First-principles data

compound & space group & system & functional & volume [A^3/atom] & observed \\
\hline
CaPdZn & No. 189 & - & r2SCAN & 20 & - \\
NaB(OH)$_{4}$ & No. 19 & - & r2SCAN & 8 & NaB(OH)4 (P21/c): volume = 8.88 Å³/atom (diffraction) \\
LaYO$_{2}$H$_{2}$ & No. 115 & 2/2 superlattice & r2SCAN & 14 & - \\
β-V$_{2}$O$_{5}$ & - & ε_[010] = +2%, uniaxial & MACE-MPA-0+D3(BJ) (machine-learned potential) & 12 & unstrained V2O5 (Pmmn): volume = 12.80 Å³/atom (292 K, diffraction) \\